Computed values

compound  space group  case  functional  remark  result  experiment
amorphous As30Se45Te25  -  -  r2SCAN with HSE06's shift  a learned potential made the glass  index of refraction (n) for 1550 nm light 3.336  -
trippkeite copper(II) metaarsenite  -  -  optB86b-vdW  -  net spin moment 0.14 Bohr magnetons per atom  saturation moment per atom 0.15 μB (tetragonal trippkeite (schafarzikite type), 1.85 K, SQUID magnetization)
orthorhombic K₂AgBi  Cmcm  T/K = 300  r2SCAN+rVV10  -  κL 0.78 W/(m·K); isotope-pure lattice thermal conductivity (LTC) 0.78 W/(m·K); lattice thermal conductivity at a grain size of 100 nm 0.60 W/(m·K); phonon thermal diffusivity Dph 0.66 mm²/s; ρc_v 1.17 MJ/(m³ K); heat-capacity-weighted relative anharmonic linewidth (% of phonon frequency) 7.3  -
CsKRbIrH6  F-43m  -  r2SCAN+D3(BJ)-ATM  -  effective mass of electrons 0.65 m_e  -
hexagonal NpHBr₂  P6₃/mmc  -  r2SCAN+rVV10  -  volume per atom 23.7 A^3/atom  -
orthorhombic TiRuSi  Pnma  -  r2SCAN  -  mean vibrational wavenumber of the Ti sublattice 201 cm-1; mean vibrational wavenumber of the Ru sublattice 190 cm-1; mean vibrational wavenumber of the Si sublattice 350 cm-1  -
La2PtGe2  C2/m  -  r2SCAN  -  La 5d electron count per atom (filled states) 2.0; barycentre of the filled part of the La 5d band referenced to the Fermi energy -2.54 eV; La 4f electron count per atom (filled states) 0.2; barycentre of the filled part of the La 4f band referenced to the Fermi energy -1.92 eV; Pt 5d electron count per atom (filled states) 8.9; barycentre of the filled part of the Pt 5d band referenced to the Fermi energy -3.69 eV  -
InSb  P63/mmc  -  PBEsol  -  volume per atom 27.8 A^3/atom  InSb (F-43m): volume 33.85 Å³/atom (diffraction)
rhombohedral ZnSnF₆ (zinc hexafluorostannate)  R3̄  -  r2SCAN  -  mh* (ab plane) 4.1 m_e; hole eff. mass (c direction) 2.5 m_e  -
Sc2InN3  Immm  +0.8% biaxial strain in the (010) plane  r2SCAN  -  lowest q = 0 optical phonon frequency ν_opt (minus sign if imaginary) 134.5 cm-1; directionally averaged lattice thermal conductivity κL at 300 K 14.38 W/(m·K); average lattice thermal conductivity of the isotopically pure crystal at 300 K 14.39 W/(m·K)  -
VPd3  P63/mmc  -  r2SCAN  -  average atomic basin volume of vanadium from Bader analysis 10.0 Å^3; average atomic basin volume of palladium from Bader analysis 16.0 Å^3  -
Chevrel-phase ThMo₆S₈  -  -  r2SCAN  -  calculated VBM–CBM gap 1.00 eV  -
monoclinic C₁₁H₁₂O₂S₂  P2₁  -  r2SCAN+rVV10  -  bulk elastic modulus 11 GPa  -
monoclinic CdHg₃Se₄  Cm  -  SevenNet-0+D3(BJ) (machine-learned potential)  -  ω_max(Γ) of the simulation cell 173.6 cm-1; CdSe–HgSe mixing energy (P63mc endmembers as reference) 5.171 meV per atom  -
CsTlCaSi4O10  P-1  -  r2SCAN+rVV10  -  G-modulus 25 GPa; elastic modulus 63 GPa  -
Cs2CdSn3Se8  P212121  Sn on Cd's site  HSE06  further charges may be stable  transition level ε(2+/0) measured from the VBM 1.35 eV; transition level ε(2+/0) measured down from the CBM 0.66 eV  -